Calculated properties

* Fm-3m NaI(110) on Pnnm RuSb2(101), fit 3: r²SCAN+rVV10 ideal work of separation 0.510 J/m^2, closest atomic contact across the interface 2.93 angstrom, interface dipole barrier -1.02 eV
* cubic CdNiRhTl (F-43m, no. 216): r²SCAN lowest ω<sub>opt</sub>(Γ) (< 0 if imaginary) 108.2 cm-1
* C34H30O8 (P-1): r²SCAN+rVV10 calculated smallest direct band-gap energy E<sub>g</sub>,dir 2.31 eV
* tetragonal AgCuHgS<sub>4</sub>Sn (I-4, no. 82): r²SCAN (remark: may be too low, without LO-TO splitting) maximum phonon frequency 345 cm-1
* film of I4<sub>1</sub>md NbAs(001) on I-42m Cu<sub>2</sub>HgGeS<sub>4</sub>(001): r²SCAN+rVV10 closest atomic contact across the interface 2.24 angstrom
* Pb2SnS2Te (P-3m1), at 4 GPa: LDA calculated energy gap 0.00 eV
* Cm6ReO12 (R-3): r²SCAN splitting between the top valence band and the next same-spin band 0.37 eV
* monoclinic As<sub>2</sub>Co<sub>2</sub>NSr<sub>2</sub> (C2/m, no. 12): r²SCAN (remark: metallic, and in good metals electrons carry most of the heat) K/G 1.67, speed of sound (longitudinal) 4.47 km s⁻¹, shear wave velocity 2.58 km s⁻¹, average speed of sound 2.87 km s⁻¹, T<sub>Debye</sub> 320 K, minimal lattice thermal conductivity (k<sub>min</sub>) 0.76 W/mK
* zincblende GaP, substitutional O impurity at the P site (O<sub>P</sub>): r²SCAN (+/0) CTL above the VBM 1.05 eV, (0/−) CTL above the VBM 1.21 eV [experiment: GaP (F-43m): defect level above the valence band = 1.453 eV (for O, donor, first electron, P site, optical threshold from valence band to 1S(A1), optical absorption threshold)]
* orthorhombic Cl<sub>6</sub>PuRb<sub>2</sub> (Cmc2<sub>1</sub>, no. 36): r²SCAN+U calculated energy gap 1.59 eV
* orthorhombic Ba<sub>2</sub>InSe<sub>5</sub>Y (Cmc2<sub>1</sub>, no. 36), n-type carriers: HSE06 with spin–orbit coupling thermoelectric power at 900 K and a carrier density of 1e+18 cm⁻³ -492 μV/K, thermoelectric power at 900 K and a carrier density of 1e+19 cm⁻³ -298 μV/K, thermoelectric power at 900 K and a carrier density of 1e+20 cm⁻³ -137 μV/K
* hexagonal Hf<sub>2</sub>HgN<sub>2</sub>Sc (P6<sub>3</sub>/mmc, no. 194): r²SCAN net magnetization 0.00 Bohr magnetons per atom
* monoclinic SSeSi<sub>2</sub> (P2<sub>1</sub>/m, no. 11): HSE calculated energy gap 0.00 eV
* orthorhombic C<sub>6</sub>H<sub>4</sub>CdN<sub>2</sub>O<sub>4</sub>S<sub>3</sub> (P2<sub>1</sub>2<sub>1</sub>2<sub>1</sub>, no. 19): r²SCAN+rVV10 2p-projected electron count per N site in the occupied bands 3.3, band center ε_2p − E<sub>VBM</sub> of occupied N states -4.38 eV, 1s-projected electron count per H site in the occupied bands 0.6, band center ε_1s − E<sub>VBM</sub> of occupied H states -5.53 eV, 3p-projected electron count per S site in the occupied bands 3.8, band center ε_3p − E<sub>VBM</sub> of occupied S states -3.12 eV
* cubic Ba<sub>2</sub>CaO<sub>6</sub>Os (Fm-3m, no. 225): r²SCAN average spin moment m<sub>s</sub> per Os site including the moments it induces 1.97 μ_B
* monoclinic BaN<sub>2</sub> (C2/c, no. 15): r²SCAN atomic volume 18.6 A^3/atom [experiment: volume = 18.39 Å³/atom (295 K, diffraction)]
* orthorhombic N<sub>4</sub>Ta<sub>2</sub>Zn (Pnma, no. 62): r²SCAN D<sub>calc</sub> 9.87 g/cm^3, energy above the convex hull of competing phases 101 meV atom⁻¹, cohesive energy of the solid 6.14 eV atom⁻¹
* hexagonal Ru<sub>3</sub>Ta (P6<sub>3</sub>/mmc, no. 194): r²SCAN CIE L* 83, redness (a*) 2, CIELAB yellow-blue coordinate b* 2, CIELAB chroma C* 2
* monoclinic Br<sub>4</sub>NaTi (P2/m, no. 10): r²SCAN+U+rVV10 opposite-spin valence band edge below the VBM 0.69 eV, E<sub>CBM</sub>(opposite spin) − E<sub>CBM</sub> 0.61 eV
* LaAlTeSe (Pm), 1 + 1 superlattice: PBEsol+D3(BJ) (remark: doubtful: it includes the strain energy of another functional's geometry) heat of formation -1.12 eV atom⁻¹
* tetragonal Cu<sub>2</sub>ZnZr<sub>3</sub> (P4/mmm, no. 123): r²SCAN (remark: metallic, and in good metals electrons carry most of the heat) K/G 3.24, speed of sound (longitudinal) 4.75 km s⁻¹, shear wave velocity 2.22 km s⁻¹, average speed of sound 2.50 km s⁻¹, T<sub>Debye</sub> 286 K, minimal lattice thermal conductivity (k<sub>min</sub>) 0.75 W/mK
* monoclinic Bi<sub>2</sub>Pd<sub>2</sub>Sr (P2<sub>1</sub>/m, no. 11): r²SCAN+rVV10 V<sub>zz</sub>(Sr) 1.75 ×10²¹ V/m², EFG asymmetry parameter η at the Sr site 0.59, size of the Sr NMR quadrupolar coupling C<sub>Q</sub> 12.9 MHz, highest pure quadrupole resonance frequency of strontium 2.09 MHz
* tetragonal C<sub>9</sub>H<sub>20</sub>Br<sub>4</sub>ClN (I-4, no. 82): r²SCAN+rVV10 V<sub>zz</sub>(N) -0.06 ×10²¹ V/m², EFG asymmetry parameter η at the N site 0.00, size of the N NMR quadrupolar coupling C<sub>Q</sub> 0.029 MHz, highest pure quadrupole resonance frequency of nitrogen 0.022 MHz, V<sub>zz</sub>(Br) 83.8 ×10²¹ V/m², EFG asymmetry parameter η at the Br site 0.02
* tetragonal AuLaPd<sub>2</sub> (P4/mmm, no. 123): r²SCAN C<sub>abs</sub>/V of a small sphere in water (400–700 nm) 15 μm²/μm³, C<sub>abs</sub>/V of a small sphere in water (700–1350 nm) 5.0 μm²/μm³